CaPb4S5 (calcium lead sulfide) (Immm), (010) surface, 8.8 Å slab by DFT-HSE06 -> theoretical minimum vertical band gap 1.805 eV
Y3ScO6 (yttrium scandium oxide) (R-3), under biaxial strain of +2.25% in the (10-10) plane by DFT-HSE06 -> theoretical minimum vertical band gap 5.964 eV, energy relative to the unstrained structure 11.40 meV atom⁻¹, average in-plane normal stress (+ tensile, − compressive) 5.838 GPa
orthorhombic silicon disulfide (Ibam), +5.4% shear deformation between [100] and [010] by HSE06+D3(BJ) -> theoretical minimum vertical band gap 4.269 eV
cubic BaZrO3 (Pm-3m), -2% uniaxial strain along [001] by QSGW -> theoretical minimum vertical band gap 5.892 eV; vs measured: unstrained BaZrO3 (cubic perovskite, Pm-3m): smallest direct gap = 4.89 eV (UV-visible transmittance)
Cs2CaF4 (I4/mmm) by DFT-r2SCAN -> theoretical minimum vertical band gap 7.159 eV
ordered In0.75Al0.25As (Pmm2) by DFT-HSE06 -> theoretical minimum vertical band gap 0.906 eV
TiRu2Ge (titanium ruthenium germanide) (Fm-3m), +3.6% shear deformation between [110] and [001] by DFT-HSE06 (remark: doubtful) -> theoretical minimum vertical band gap 0.730 eV
Na2ScBiSe2S2 (P2/m), +1% biaxial strain in the (001) plane by DFT-HSE06 -> theoretical minimum vertical band gap 2.680 eV, median optical transition energy E_med 5.230 eV, energy relative to the unstrained structure 1.380 meV atom⁻¹, average in-plane normal stress (+ tensile, − compressive) 1.080 GPa
ordered Rb0.5K0.5CaAs (P4mm), using the RbKCa2P2 cell parameters by GW (G0W0@HSE06) -> theoretical minimum vertical band gap 2.985 eV
AuRhGeS4 (Imma) by DFT-r2SCAN -> theoretical minimum vertical band gap 0.886 eV
Sc3GaAl2N6 (scandium gallium aluminum nitride) (P-3m1), using the Sc3InAl2N6 cell parameters by vdW-DF2 -> theoretical minimum vertical band gap 2.079 eV
Sc4SiGeO10 (I-4m2) by WC -> theoretical minimum vertical band gap 2.620 eV